First-principles data

When tetragonal SnS (space group P42/mmc) is calculated with PW91, the density of states within about 0.2 eV of the Fermi energy is 0.532 states/eV per atom and the average electron speed at the Fermi level is 4.426 10⁵ m/s.

We ran WC on trigonal WMoC (space group P3m1) (lattice parameters set to HfMoC values) and found that its density of states within about 0.2 eV of the Fermi energy is 0.597 states/eV per atom and its average electron speed at the Fermi level is 5.539 10⁵ m/s.

We ran GGA-PBEsol on cubic ScPt2Sn (space group Fm-3m) and found that its density of states within about 0.2 eV of the Fermi energy is 0.512 states/eV per atom, its average electron speed at the Fermi level is 6.410 10⁵ m/s, its elastic stiffness c11 is 157.6 GPa, its elastic stiffness c12 is 165.3 GPa and its elastic stiffness c44 is 58.15 GPa.

When Ti2CS (space group P63/mmc) is calculated with PW91, the density of states within about 0.2 eV of the Fermi energy is 0.267 states/eV per atom.

We ran GGA-PBEsol on tetragonal NbSiC (space group P4/nmm) and found that its density of states within about 0.2 eV of the Fermi energy is 0.456 states/eV per atom, its free-carrier plasma energy averaged over all directions is 8.190 eV, its in-plane Drude plasma frequency is 6.982 eV, its c-axis Drude plasma frequency is 10.19 eV, its ρ_0λ averaged over transport directions is 6.204 10⁻¹⁶ Ω m² and its ρ_0λ within the basal plane is 8.395 10⁻¹⁶ Ω m².

We ran DFT-LDA on SrCaRe2Bi4 (space group P4mm) and found that its density of states within about 0.2 eV of the Fermi energy is 0.711 states/eV per atom.

We ran GGA-PBEsol on fcc Ir (space group Fm-3m) and found that its density of states within about 0.2 eV of the Fermi energy is 0.919 states/eV per atom, its average electron speed at the Fermi level is 7.843 10⁵ m/s, its modulus of rigidity (Hill average) is 243.8 GPa, its E_Hill is 605.2 GPa, its elastic stiffness c11 is 648.7 GPa and its elastic stiffness c12 is 259.8 GPa. Experiment gives it a shear modulus of 208.88 GPa (A1 (fcc)), a Young's modulus of 528 GPa (fcc, 293 K), a C11 of 580 GPa (single crystal, 300 K) and a C12 of 242 GPa (single crystal, 300 K).

We ran GGA-PBEsol on D022-TiGa3 (space group I4/mmm) and found that its density of states within about 0.2 eV of the Fermi energy is 0.356 states/eV per atom, its average electron speed at the Fermi level is 5.557 10⁵ m/s, its free-carrier plasma energy averaged over all directions is 4.635 eV, its in-plane Drude plasma frequency is 4.814 eV, its c-axis Drude plasma frequency is 4.255 eV and its ρ_0λ averaged over transport directions is 14.38 10⁻¹⁶ Ω m².

We ran DFT-LDA on Ga-I and found that its density of states within about 0.2 eV of the Fermi energy is 0.218 states/eV per atom and its average electron speed at the Fermi level is 7.881 10⁵ m/s.

We ran GGA-PBE on cubic Ti3CdC (space group Pm-3m) and found that its density of states within about 0.2 eV of the Fermi energy is 0.723 states/eV per atom, its modulus of rigidity (Hill average) is 99.66 GPa, its E_Hill is 243.5 GPa, its elastic stiffness c11 is 305.4 GPa, its elastic stiffness c12 is 65.96 GPa and its elastic stiffness c44 is 88.16 GPa.

When cubic ReO3 (space group Pm-3m) is calculated with GGA-PBEsol (remark: doubtful), the density of states within about 0.2 eV of the Fermi energy is 0.217 states/eV per atom.

We ran GGA-PBE on tetragonal TaWGe4 (space group P4/mmm) and found that its density of states within about 0.2 eV of the Fermi energy is 0.286 states/eV per atom.

We ran GGA-PBEsol on alpha-Zr (space group P63/mmc) and found that its density of states within about 0.2 eV of the Fermi energy is 1.020 states/eV per atom, its free-carrier plasma energy averaged over all directions is 4.144 eV, its in-plane Drude plasma frequency is 3.974 eV, its c-axis Drude plasma frequency is 4.465 eV, its ρ_0λ averaged over transport directions is 12.54 10⁻¹⁶ Ω m² and its ρ_0λ within the basal plane is 14.92 10⁻¹⁶ Ω m².

When a (010) slab of TiNbO4 (~10 Å slab cut parallel to {110} of the tetragonal parent structure, with Se occupying the outermost O sites) is calculated with r²SCAN, the density of states within about 0.2 eV of the Fermi energy is 0.631 states/eV per atom.

We ran WC on tetragonal NbRuGe2 (space group I-4m2) and found that its density of states within about 0.2 eV of the Fermi energy is 0.745 states/eV per atom and its average electron speed at the Fermi level is 4.027 10⁵ m/s.

When tetragonal LaBC (space group I4mm) is calculated with GGA-PBEsol, the density of states within about 0.2 eV of the Fermi energy is 0.565 states/eV per atom and the average electron speed at the Fermi level is 3.122 10⁵ m/s.

We ran GGA-PBEsol on TiTaC2 (space group I41/amd) and found that its density of states within about 0.2 eV of the Fermi energy is 0.284 states/eV per atom.

We ran DFT-LDA on hexagonal NbC (space group P63/mmc) and found that its density of states within about 0.2 eV of the Fermi energy is 0.501 states/eV per atom.

When trigonal Hf2WCN2 (space group P3m1) (lattice parameters set to Nb2WCN2 values) is calculated with r²SCAN, the density of states within about 0.2 eV of the Fermi energy is 0.449 states/eV per atom, the free-carrier plasma energy averaged over all directions is 4.022 eV, the in-plane Drude plasma frequency is 4.741 eV, the c-axis Drude plasma frequency is 1.894 eV, the ρ_0λ averaged over transport directions is 12.01 10⁻¹⁶ Ω m² and the ρ_0λ within the basal plane is 8.769 10⁻¹⁶ Ω m².

We ran GGA-PBE on orthorhombic NiWMo2 (space group Cmm2) (uniaxial ε_[100] = +1.6%, ε_⊥ = 0) and found that its density of states within about 0.2 eV of the Fermi energy is 0.800 states/eV per atom, its average electron speed at the Fermi level is 4.514 10⁵ m/s, its strain energy per atom is 4.277 meV/atom and its uniaxial stress (tension positive) is 5.575 GPa.

When Ti2CuAl (space group P4/mmm) is calculated with GGA-PBE, the density of states within about 0.2 eV of the Fermi energy is 1.225 states/eV per atom and the average electron speed at the Fermi level is 2.845 10⁵ m/s.

When Al (+1% strain applied along the [001] axis) is calculated with vdW-DF, the density of states within about 0.2 eV of the Fermi energy is 0.425 states/eV per atom, the average electron speed at the Fermi level is 14.50 10⁵ m/s, the free-carrier plasma energy averaged over all directions is 12.51 eV, the in-plane Drude plasma frequency is 12.48 eV, the c-axis Drude plasma frequency is 12.56 eV and the ρ_0λ averaged over transport directions is 5.048 10⁻¹⁶ Ω m². In the lab, unstrained Al (Fm-3m) shows a plasma energy of 12.5 eV (298 K, intraband Drude strength, optical), a plasma energy of 14.98 eV, a plasma energy of 12.5 eV (Drude fit to optical data) and a product of resistivity and mean free path of 7.6 10⁻¹⁶ Ω m² (single crystal, by Fuchs' model, residual resistivity against thickness).

When cubic ScSe (space group Fm-3m) (lattice parameters set to LaSe values) is calculated with rev-vdW-DF2, the density of states within about 0.2 eV of the Fermi energy is 1.152 states/eV per atom and the average electron speed at the Fermi level is 3.850 10⁵ m/s.

We ran r²SCAN on trigonal RuIrPtCu (space group P3m1) and found that its density of states within about 0.2 eV of the Fermi energy is 0.968 states/eV per atom, its average electron speed at the Fermi level is 4.244 10⁵ m/s, its modulus of rigidity (Hill average) is 102.5 GPa, its E_Hill is 272.7 GPa, its elastic stiffness c11 is 490.4 GPa and its elastic stiffness c12 is 178.8 GPa.

We ran GGA-PBEsol on rutile RuO2 and found that its density of states within about 0.2 eV of the Fermi energy is 0.564 states/eV per atom, its free-carrier plasma energy averaged over all directions is 3.637 eV, its in-plane Drude plasma frequency is 3.613 eV, its c-axis Drude plasma frequency is 3.685 eV, its ρ_0λ averaged over transport directions is 11.68 10⁻¹⁶ Ω m² and its ρ_0λ within the basal plane is 12.14 10⁻¹⁶ Ω m². Measurements on it find a plasma energy of 5.22 eV (Drude term of Drude-Lorentz fit, bulk) and a plasma energy of 3.16 eV (in the basal plane, reflectivity).

When tetragonal ScMg4 (space group I4/m) is calculated with GGA-PBEsol, the density of states within about 0.2 eV of the Fermi energy is 0.791 states/eV per atom, the elastic stiffness c11 is 64.65 GPa, the elastic stiffness c12 is 28.71 GPa, the elastic stiffness c13 is 29.20 GPa, the elastic stiffness c33 is 75.42 GPa and the elastic stiffness c44 is 31.13 GPa.

We ran SCAN on tetragonal RhIrAl2 (space group P4/mmm) (lattice parameters set to RhNiAl2 values) and found that its density of states within about 0.2 eV of the Fermi energy is 0.229 states/eV per atom and its average electron speed at the Fermi level is 4.662 10⁵ m/s.

When cubic LaMg (space group Pm-3m) (lattice parameters set to LaZn values) is calculated with r²SCAN, the density of states within about 0.2 eV of the Fermi energy is 0.833 states/eV per atom, the average electron speed at the Fermi level is 4.608 10⁵ m/s, the free-carrier plasma energy averaged over all directions is 4.692 eV and the ρ_0λ averaged over transport directions is 12.13 10⁻¹⁶ Ω m².

We ran GGA-PBEsol on monoclinic Ta3NbCN3 (space group Cm) (at a pressure of 3 GPa) and found that its density of states within about 0.2 eV of the Fermi energy is 0.306 states/eV per atom.

We ran GGA-PBEsol on bct In (+1.5% equibiaxial strain in (001)) and found that its density of states within about 0.2 eV of the Fermi energy is 0.456 states/eV per atom, its average electron speed at the Fermi level is 14.94 10⁵ m/s, its free-carrier plasma energy averaged over all directions is 10.55 eV, its in-plane Drude plasma frequency is 10.67 eV, its c-axis Drude plasma frequency is 10.29 eV and its ρ_0λ averaged over transport directions is 7.121 10⁻¹⁶ Ω m². Measurements on unstrained In (I4/mmm) find a plasma energy of 10.9 eV (unrestricted Drude plus two-Lorentz fit).

When B2 AuZn (space group Pm-3m) (+1% uniaxial strain along [111]) is calculated with GGA-PBEsol, the density of states within about 0.2 eV of the Fermi energy is 0.234 states/eV per atom, the average electron speed at the Fermi level is 15.15 10⁵ m/s, the free-carrier plasma energy averaged over all directions is 9.493 eV, the in-plane Drude plasma frequency is 9.482 eV, the c-axis Drude plasma frequency is 9.515 eV and the ρ_0λ averaged over transport directions is 8.114 10⁻¹⁶ Ω m².

When hexagonal diamond Sn (space group P63/mmc) is calculated with r²SCAN (remark: doubtful), the density of states within about 0.2 eV of the Fermi energy is 0.024 states/eV per atom.